Q: What does r²SCAN give for orthorhombic intermetallic RuRh2Al4 (space group Cmmm)?
A: The ρ_calc is 6.710 g/cm3, the ⟨dNN⟩ is 2.547 angstrom, the lattice parameter a is 5.784 angstrom, the unit-cell parameter b is 8.396 angstrom, the c is 4.228 angstrom and the Ru-site bond length averaged over the 12 nearest neighbours is 2.700 angstrom.

Q: What does r²SCAN+rVV10 give for Zr2ICl5 (space group Amm2)?
A: The energy above the convex hull is 13 meV per atom, the atomisation energy per atom is 4.43 eV/atom, the ρ_calc is 3.46 g/cm3 and the E_form (SOC) is -1.933 eV/atom.

Q: What does r²SCAN give for rhombohedral intermetallic Ba4Pd2Au (space group R-3m)?
A: The average DOS within approximately ±0.4 eV of the Fermi level is 0.577 states/eV per atom.

Task: estimate the r²SCAN+rVV10 result for non-crystalline ZrSiOxNy (Zr:Si = 51:49, O:N = 67:33) (remark: a learned potential made the glass).
Answer: harmonic heat capacity at 100 K 0.185 J/g·K, harmonic heat capacity at 150 K 0.296 J/g·K, harmonic heat capacity at 200 K 0.388 J/g·K, harmonic heat capacity at 250 K 0.462 J/g·K, harmonic heat capacity at 300 K 0.520 J/g·K and harmonic heat capacity at 400 K 0.602 J/g·K

Q: What does r²SCAN give for tetragonal hafnium copper germanide (HfCuGe) (space group I4/mmm)?
A: The Eliashberg coupling constant λ is 0.18, the percentage of the electron-phonon coupling constant λ from the three lowest branches is 22 %, the critical temperature for superconductivity is 0.00 K, the anisotropic superconducting transition temperature is 0.00 K, the γ (with electron-phonon mass enhancement) is 2.0 mJ/(K² mol of formula units) and the D(EF) including both spins is 0.24 per eV per atom.

Task: estimate the PET-OMATPES (a learned potential that was trained on r²SCAN), at its own relaxed structure and not DFT's result for GdRh (space group Pm-3m).
Answer: ΔEf -0.81 eV/atom
In the lab, it shows a formation enthalpy of -144.8 kJ/mol (powder, direct synthesis calorimetry).

Q: What does r²SCAN give for the (10-11) surface of 4H-BaRuO3 (space group P63/mmc) (ending in Ba over O)?
A: The work function is 2.63 eV.

Q: What does r²SCAN give for Zr5Ge4 (space group P41212)?
A: The volume is 19.3 Å^3/atom.

Task: estimate the rSCAN result for BaSrCa2Sb2O (space group I4mm) (-3.6% biaxial strain in the (001) plane).
Answer: strain energy per atom 27.86 meV per atom and direction-averaged in-plane stress σip (positive for tension) -4.337 GPa

Task: estimate the r²SCAN+rVV10 result for monoclinic thallium yttrium actinium selenide (Tl2YAcSe4) (space group P2/m).
Answer: ΔEf -1.60 eV/atom

Task: estimate the r²SCAN result for orthorhombic intermetallic Co6ZnAl5 (space group Cmmm).
Answer: largest magnetic moment from the spin density integrated over an atomic sphere 0.20 μB

Task: estimate the r²SCAN result for HfCo2Si2 (space group I4/mmm).
Answer: shear modulus 123 GPa and Young's modulus (Y) 309 GPa

Task: estimate the r²SCAN result for Ba2TaO4 (space group I4/mmm).
Answer: real dielectric function ε1(633 nm) 0.93 and absorptive part ε2 of the complex permittivity for 633 nm light 0.48

Task: estimate the PBEsol result for the (130) face of tetragonal titanium niobium silicide (Ti2NbSi) (space group P4_2/n).
Answer: surface energy σ 2.38 J m⁻²

Q: What does r²SCAN+U give for gamma-Bi2MoO6?
A: The theoretical band-gap energy is 2.45 eV.
Measurements on it find an optical gap of 2.77 eV (indirect-gap Tauc analysis, UV-Vis DRS Tauc plot).

Q: What does r²SCAN give for Ca2CuAl7 (space group P-4m2)?
A: The second-order elastic constant C11 is 106 GPa, the second-order elastic constant C12 is 43.2 GPa, the second-order elastic constant C13 is 35.5 GPa, the second-order elastic constant C33 is 151 GPa, the second-order elastic constant C44 is 43.7 GPa and the second-order elastic constant C66 is 36.6 GPa.

Task: estimate the HSE06 result for tetragonal intermetallic Ba4Zn (space group I4/m).
Answer: theoretical band-gap energy 0.00 eV

Q: What does r²SCAN + spin-orbit coupling give for holes in rhombohedral magnesium cadmium sulfide (MgCdS2) (space group R3m)?
A: The S (300 K, doping 1e+18 cm⁻³) is 598 μV K⁻¹, the S (300 K, doping 1e+19 cm⁻³) is 401 μV K⁻¹, the S (300 K, doping 1e+20 cm⁻³) is 216 μV K⁻¹ and the S (300 K, doping 1e+21 cm⁻³) is 66 μV K⁻¹.

Task: estimate the r²SCAN result for hexagonal copper selenide (CuSe2) (space group P6_3/mmc).
Answer: resistivity × MFP, worst axis 18.1 ×10⁻¹⁶ Ω m²

Task: estimate the r²SCAN result for monoclinic iron copper antimonide (Fe3CuSb8) (space group P2/m).
Answer: net spin moment 0.00 μ_B/atom

Task: estimate the r²SCAN result for CoRhPt2 (space group P4mm).
Answer: imaginary part of the interband dielectric function at 0.5 eV 109, imaginary part of the interband dielectric function at 0.75 eV 75, imaginary part of the interband dielectric function at 1 eV 59, imaginary part of the interband dielectric function at 1.25 eV 49, imaginary part of the interband dielectric function at 1.5 eV 41 and imaginary part of the interband dielectric function at 2 eV 24

Q: What does r²SCAN give for trigonal O14 P2 Pb3 W1 Zn3 (space group P321)?
A: The static relative permittivity is 21.7.

Q: What does r²SCAN give for RbBi2 (space group Fd-3m)?
A: The volume is 37.4 Å^3/atom.

Q: What does r²SCAN+rVV10 give for tetragonal AlInP2(112) [zincblende (110)] deposited on cubic Si(110), coincidence cell 2?
A: The W_sep is 2.67 J m⁻², the d_min across the interface is 2.27 angstrom and the interface dipole is -0.37 eV.